DFT results

SrAgW₂O₈ (P-1, triclinic); r2SCAN meta-GGA; hole effective mass at 8° from [1−10] 0.33 m0; hole effective mass at 6° from [110] 1.7 m0; hole effective mass perpendicular to the ab plane 38 m0
LaYMgO₄ (P2₁/m, monoclinic); r2SCAN+rVV10; ΔHf -3.55 eV atom⁻¹
saltonseaite (K3NaMnCl6) (R-3c); HSE06 hybrid DFT; electronic part of the relative permittivity (εel) 2.54; refractive index n 1.59; birefringence Δn 0.000; reflectance in the transparent region below the gap 0.052; electronic polarizability αe 22.9 Å³ per formula unit
CuAu₅Zn₆ (Immm, orthorhombic); r2SCAN meta-GGA; DOS at the Fermi level (SOC included) 0.23 per eV per atom
Y₃Mg₃PtCuAl (P-6, hexagonal); r2SCAN meta-GGA; bulk modulus B 67 GPa
Si₂(CN₂)N₂ (Aea2, orthorhombic), C 1s photoelectron line, reference: graphite, in space group 194; r2SCAN meta-GGA; binding energy relative to the valence band maximum 285.81 eV; chemical shift of the core level 1.41 eV; core-level shift excluding final-state screening -0.07 eV; final-state relaxation component of ΔBE 1.48 eV
Mg₂GaPN₄ (Pmn2₁, orthorhombic), zinc incorporated on the gallium sublattice; r2SCAN with HSE06 band edges (remark: further charges may be stable); number of unpaired electrons (q = 0) 1; number of unpaired electrons (q = -1) 0.00
Cu₆GaO₈Br (Fm-3m, cubic); r2SCAN meta-GGA; ΔE to next VB (same spin) 0.03 eV
NaCl-type LaAs; r2SCAN meta-GGA; atomic volume 29.8 Å³/atom; vs measured: volume 29.09 Å³/atom (diffraction)
beta-Ga2O3 (C2/m), Ge on Ga's site next to S on O's site; HSE06 hybrid DFT (remark: Ge_Ga–S_O(+5) may not be converged; the host may rearrange around Ge_Ga–S_O(+5)); net spin moment at charge +5 0 μ_B
LuPuO₄ (P4/mmm, tetragonal); r2SCAN meta-GGA; site-projected magnetic moment of Pu 2.92 μ_B; site-projected magnetic moment of O -0.06 μ_B
Ta₂Ir₅Co (Amm2, orthorhombic), +0.5% biaxial strain parallel to (001); DFT-LDA; calculated E_gap 0.00 eV
amorphous Y0.6Hf0.4O1.7 on Ge; r2SCAN with hybrid band edges (remark: a learned potential made the glass; this method failed its lab check); electron barrier height 2.687 eV; hole barrier height 2.691 eV
B1 CaO; DFT (PBEsol) (remark: of the electrons alone, at long wavelengths); refractive index n 1.96; birefringence Δn 0.000; vs measured: refractive index 1.838 (cubic, at 589 nm, 298 K)
C46H54Si2 (P-1); mBEEF (remark: doubtful); direction-averaged hole mass mh (harmonic mean) 2.440 m0
CaYBiSe₄ (P2/m, monoclinic); r2SCAN+rVV10; stiffness coefficient c11 96.8 GPa; stiffness coefficient c12 23.6 GPa; stiffness coefficient c13 32.1 GPa; stiffness coefficient c22 96.1 GPa; stiffness coefficient c23 24.2 GPa; stiffness coefficient c33 62.8 GPa
Ru₂Pt₃Ag (P4/mmm, tetragonal); HSE06 hybrid DFT; bulk modulus B 236 GPa
cubic antiperovskite Sr₃BiN, (210) facet, outermost layer half a plane of SrBi, subsurface Sr₂N; r2SCAN+rVV10; bulk CBM minus lowest unoccupied surface-state energy 0.23 eV; half the trace of the surface stress tensor (tensile positive) 0.3 N/m
Zr₈Cu (I4/mmm, tetragonal); r2SCAN meta-GGA; real permittivity ε′ at 633 nm -7.8; imaginary part of the dielectric constant at a wavelength of 633 nm 18
Mg₄Ni₂Ga₃ (C2/m, monoclinic); r2SCAN meta-GGA; hyperbolic spectral bandwidth Δ(ħω) 0.00 eV; mean ε2 over 800–2500 nm (interband only, no Drude term) 40
Cs₂SiO₂(OH)₂ (P-1, triclinic); r2SCAN meta-GGA; ΔHf -2.05 eV atom⁻¹
C₂₆H₂₀Eu₂N₄O₁₈ (P-1, triclinic); HSE06 hybrid DFT; calculated Eg^dir 2.81 eV
I-42d SiO2(001) on P213 RuSi(100); r2SCAN+rVV10; work of separation 2.63 J/m2; smallest cross-interface atomic separation 1.70 Å; interface dipole potential 3.52 eV
YHfPt₂ (P4/mmm, tetragonal); MACE-MPA-0 (machine-learned potential) (remark: without LO-TO splitting); highest phonon wavenumber at q = 0 (without LO–TO splitting) 142 cm-1